Simulation summary

Measurements on Rb2TeBr6 (Fm-3m) find an optical gap of 2.07 eV (powder, UV-visible absorption edge). With HSEsol, we obtain for vacancy-ordered double perovskite Rb2TeBr6 a calculated band gap of 2.47 eV.

With r2SCAN, we obtain for YTa4C5 in I4/m a calculated band gap of 0.00 eV.

With HSE06, we obtain for CsLa2CuTeS3 in Cmcm a calculated band gap of 2.30 eV.

Calculations on MoO3·H2O in P2_1 with PBEsol yield a calculated band gap of 1.76 eV.

With HSE06, we obtain for Zr(HPO3)2 in P-3m1 a calculated band gap of 6.02 eV.

Calculations on NaLiMgSi in F-43m with HSE06 yield a calculated band gap of 0.41 eV.

As measured, unstrained SrO (Fm-3m) has a band gap of 5.7 eV. Calculations on rock-salt SrO (+1.5% biaxial strain parallel to (001)) with HSE06@PBE yield a calculated band gap of 4.92 eV.

Calculations on SnSiO4 in I4_1/amd with HSE06 yield a calculated band gap of 4.33 eV.